scheelite-type SrMoO4 [I41/a], Mo vacancy
functional: r2SCAN with HSE06 band edges
zero-phonon transition energy for hole capture by the q = -1 defect: 3.09 eV
Franck–Condon shift for hole capture at charge -1: 1.74 eV
luminescence band maximum for radiative capture of a hole by the defect with charge -1: 1.36 eV
300 K emission peak width (FWHM) for capture of a VBM hole by the -1 charge state: 0.75 eV

kyanite (Al2SiO5)
functional: HSE06 hybrid DFT
theoretical Eg (direct): 7.83 eV
ρ_calc: 3.67 g/cc
E_hull (compound itself excluded from the hull): 12 meV per atom
lab value: band gap = 9.4 eV (kyanite, 300 K, normal-incidence specular reflectance), density = 3.68 g/cm³ (kyanite, mean specific gravity of gem material)

SrCrOsO6 [P312]
functional: r2SCAN shifted to the HSE06 gap
photon energy at which the direct absorption coefficient reaches 10 μm⁻¹: 1.32 eV
ideal solar cell efficiency for a 0.5 μm thick absorber with direct absorption only: 23.8 %

monoclinic CaSeO4·2H2O [C2/c], hole transport
functional: r2SCAN+SOC
remark: The holes are so heavy that they may hop rather than move in bands, which the calculation assumes
(S²σ/τ)_max at T = 300 K: 10 ×10¹⁰ W/(m K² s)
(S²σ/τ)_max at T = 600 K: 10 ×10¹⁰ W/(m K² s)
(S²σ/τ)_max at T = 900 K: 10 ×10¹⁰ W/(m K² s)

orthorhombic Au6RhMg5 [Immm]
functional: r2SCAN meta-GGA
density of states at the Fermi energy including spin-orbit interaction: 0.34 per eV per atom

rhombohedral ZrY3Na3S8 [R-3m]
functional: r2SCAN meta-GGA
volume per atom: 24 Å^3/atom

cubic MoVNb2 [Fm-3m]
functional: BLYP
lowest zone-centre optic mode frequency (negative when imaginary): 186.7 cm^-1

α-VLi3F6
functional: r2SCAN+U
total magnetic moment per atom: 0.2 μB per atom

tetragonal Mn2LuGe2 [I4/mmm]
functional: r2SCAN meta-GGA
unit-cell edge length a: 4.022 Å
unit-cell edge length c: 10.89 Å
ρ_calc: 8.108 g/cc
average nearest-neighbor distance: 2.600 Å
lab value: a = 3.939, c = 10.809 Å (300 K)

SrP15 [P-1], (1-13) surface, ending in 3 P over half a plane of P, 2 P, P, 3 P, half a plane of P and Sr
functional: r2SCAN+rVV10
WF: 4.2 eV

SrCu4Ag [F-43m]
functional: r2SCAN meta-GGA
electronic density of states at the Fermi level N(EF): 0.53 per eV per atom

orthorhombic SnAl4S7 [Pmn21], 300 K
functional: r2SCAN meta-GGA
50% thermal conductivity accumulation frequency at 100 nm grain size: 57 cm^-1
90% thermal conductivity accumulation frequency at 100 nm grain size: 189 cm^-1

monoclinic ScCuAs2O7 [C2], negative charge carriers (e⁻)
functional: HSE06+SOC
(S²σ/τ)_max at T = 300 K: 2.8 ×10¹⁰ W/(m K² s)
(S²σ/τ)_max at T = 600 K: 7.7 ×10¹⁰ W/(m K² s)
(S²σ/τ)_max at T = 900 K: 14 ×10¹⁰ W/(m K² s)

orthorhombic Pb2GeMgTe4 [Cmmm], under 4 GPa
functional: HSE06 hybrid DFT
theoretical energy band gap: 0.0 eV

tetragonal AlSr2 [I4/mmm]
functional: r2SCAN meta-GGA
occupation n_3p per Al atom: 3.0
centroid of the occupied Al 3p PDOS (EF = 0): -1.11 eV

orthorhombic Al7P3As3Sb [Imm2]
functional: TM
theoretical lowest direct band-gap energy E_dir: 0.980 eV